Measured properties

CsCaF3 (Pm-3m, 5 atoms per cell) by measurement -> conventional cell volume 92.71 Å³
CuBiSCl2 (Cmcm, 20 atoms per cell, X-ray diffraction on powder and single crystals) by measurement -> conventional cell volume 436.3 Å³
Tl3AsSe3 (R3m, hexagonal axes, Z = 3, diffraction) by measurement -> conventional cell volume 598.5 Å³
Ce2Pt2Pb (P4/mbm, Z = 2, Guinier X-ray powder diffraction) by measurement -> conventional cell volume 240.9 Å³
C9H5F6IN (P-1, 44 atoms per cell, 273 K, diffraction) by measurement -> conventional cell volume 560.6 Å³
Na2H4Pt (I4/mmm, 14 atoms per cell, powder diffraction) by measurement -> conventional cell volume 188.8 Å³
ThO2 (fluorite, Fm-3m, Z = 4, 299 K, X-ray) by measurement -> conventional cell volume 175.2 Å³
LaRu4Sb12 (Im-3, 34 atoms per cell, single crystal) by measurement -> conventional cell volume 798.4 Å³